Calculated properties

LiMgGa (Pnma) by r2SCAN meta-GGA → modulus of rigidity (G) 25 GPa, E 62 GPa
LaO (P63/m) by r2SCAN+rVV10 → unscreened Drude plasma frequency ħω_p 1.53 eV, lowest principal unscreened plasma frequency 1.12 eV, energy of the lowest plasmon mode 12.75 eV, −Re(ε)/Im(ε) at a wavelength of 633 nm 0.45, α_s (opaque sample) 60 %, daylight transmittance of a 10 nm film 62 %
C12H8O4 (C2/c) by r2SCAN+rVV10 → volume 9 Å3/atom; vs experiment: volume = 9.71 Å³/atom (diffraction)
Ba2TiSnS6 (P4mm), -2.4% (001) biaxial strain by r2SCAN meta-GGA → calculated band gap 0.0 eV
BaV3O8 (P21/m) by PBEsol+U → highest polar LO phonon frequency 1038 cm⁻¹
NaPd3Si2 (Imm2), conduction electrons by HSE06 with spin–orbit coupling → thermoelectric power (TEP) at 600 K with doping of 1e+18 per cubic centimetre -13 uV/K, thermoelectric power (TEP) at 600 K with doping of 1e+19 per cubic centimetre -13 uV/K, thermoelectric power (TEP) at 600 K with doping of 1e+20 per cubic centimetre -13 uV/K, thermoelectric power (TEP) at 600 K with doping of 1e+21 per cubic centimetre -9 uV/K
NiAuAgIn (F-43m) by LAK → calculated band gap 0.0 eV
Ag2CdSnS4 (Pmn21), at 300 K by r2SCAN+rVV10 → frequency below which phonons contribute 50% of κ_L in 100 nm grains 37 cm⁻¹, frequency below which phonons contribute 90% of κ_L in 100 nm grains 114 cm⁻¹
a-Si0.73Ba0.21Y0.06O0.54N0.81 by r2SCAN+rVV10 (remark: a learned potential made the glass) → ρ 3.760 g/cm^3, E 110.520 GPa, average cation coordination number 4.843, avg. bond length 2.138 angstrom, formation energy E_f -1.946 eV/atom
MgRhGe2 (Cmcm) by r2SCAN meta-GGA → reflectance at a wavelength of 450 nm 50 %, reflectance at a wavelength of 550 nm 52 %, reflectance at a wavelength of 633 nm 54 %, reflectance at a wavelength of 650 nm 54 %
Tl2WO6 (P321) by r2SCAN+rVV10 → heat of formation -1.5 eV/atom
Tb6PuO12 (R-3) by r2SCAN meta-GGA → shortest Pu–O distance 2.07 angstrom, shortest Tb–O distance 2.23 angstrom